{"formula": "YAc(BO3)2", "sg": "C2/c", "xc": "HSE06 hybrid DFT", "theoretical direct gap Eg^dir [eV]": 6.74, "theoretical energy gap including spin-orbit interaction [eV]": 6.47, "theoretical smallest same-k valence-to-conduction gap with SOC [eV]": 6.74}
{"formula": "HgMg₃Te₄", "sg": "P4̄3m", "xc": "r2SCAN+rVV10", "one-dimensional rms displacement of Mg atoms at 298 K [Å]": 0.150, "one-dimensional rms displacement of Hg atoms at 298 K [Å]": 0.179, "one-dimensional rms displacement of Te atoms at 298 K [Å]": 0.139}
{"formula": "ZnTbRbTe₃", "sg": "Cmcm", "case": "temperature: 300 K", "xc": "r2SCAN+rVV10", "upper cut-off frequency enclosing 50% of the integrated spectral thermal conductivity κ(ω) for 100 nm grains [cm⁻¹]": 36, "upper cut-off frequency enclosing 90% of the integrated spectral thermal conductivity κ(ω) for 100 nm grains [cm⁻¹]": 89}
{"formula": "beta-CrAsO₄", "case": "As 3d core level, reference: arsenic, in space group 166", "xc": "r2SCAN meta-GGA", "core-level-to-VBM binding energy difference [eV]": 43.01, "core-level shift (CLS) [eV]": 1.31, "initial-state shift [eV]": 0.12, "BE shift due to core-hole screening [eV]": 1.19}
{"formula": "RbSnO(AsO4)", "sg": "Pna21", "xc": "r2SCAN meta-GGA", "effective mass of electrons [m_0]": 0.40}
{"formula": "ZnAu₂Sr₂", "sg": "C2/m", "xc": "r2SCAN meta-GGA", "ħω_p (intraband, unscreened) [eV]": 3.26, "lowest of the three principal unscreened plasma energies [eV]": 2.71, "first (lowest) plasmon energy [eV]": 8.24, "plasmonic figure of merit −ε′/ε″ at 633 nm": 0.74, "solar absorptance of an opaque sample [%]": 36, "light transmittance τv of a 10 nm layer [%]": 40}
{"formula": "Al₃CuY₈(101̄0) slab", "sg": "P6₃mc", "case": "terminated by 2 Y over Y", "xc": "r2SCAN meta-GGA", "vacuum work function [eV]": 3.00}
{"formula": "Sn (100)/Zr-terminated CaZrO₃ (010) (orthorhombic perovskite structure) interface", "xc": "r2SCAN+rVV10", "interface spacing [Å]": 2.34}
{"formula": "TlBi3O4Br2", "sg": "Amm2", "xc": "r2SCAN shifted to the HSE06 gap with spin–orbit coupling", "real part of the refractive index for E ∥ a at 589 nm": 2.64, "refractive index nb at 589 nm": 2.64, "index of refraction along c at a wavelength of 589 nm": 2.43}
{"formula": "Zn2SnGeBi4", "sg": "I-4", "xc": "DFT (PBEsol)", "softest optical mode frequency at q = 0 (negative if unstable) [cm⁻¹]": 25.29}
{"formula": "Cu₂BaGeS₄", "sg": "P3₁21", "case": "(0001)-plane biaxial strain: -0.8%", "xc": "r2SCAN meta-GGA", "unit cell dimension a [Å]": 6.177, "unit-cell parameter c [Å]": 15.56, "calculated density [g/cm3]": 4.510, "average nearest-neighbor distance [Å]": 2.370, "shortest bond length from Ba to its first coordination sphere [Å]": 3.156, "longest Ba bond length in the first coordination shell [Å]": 3.985, "lab value": "unstrained Cu2BaGeS4 (P3121): a = 6.209 Å (single crystal, 296 K, single-crystal X-ray diffraction); unstrained Cu2BaGeS4 (trigonal): density 4.32 g/cm³ (directly measured, not X-ray)"}
{"formula": "Pd₁₅CoFe₄", "sg": "P4/mmm", "xc": "r2SCAN meta-GGA", "theoretical band gap [eV]": 0.00}
{"formula": "Y₂CeK₃Se₆", "sg": "C2/m", "xc": "r2SCAN+rVV10", "effective mass of electrons [m_0]": 1.30}
{"formula": "RuLaK₂O₆", "sg": "Fm3̄m", "xc": "PET-OMAD-S (machine-learned potential)", "volume per atom [Å³ per atom]": 15.4}
{"formula": "kagome-staircase V₂Ni₃O₈", "xc": "r2SCAN+U", "bulk elastic modulus [GPa]": 142, "lab value": "bulk modulus 139 GPa (orthorhombic kagome staircase, 300 K, high-pressure synchrotron powder XRD)"}
{"formula": "Pd₄La₂CaSb₃", "sg": "P4̄m2", "xc": "r2SCAN meta-GGA", "Pd–Sb nearest-neighbor distance [Å]": 2.59, "Ca–Pd nearest-neighbor distance [Å]": 2.80, "La–Pd nearest-neighbor distance [Å]": 3.35}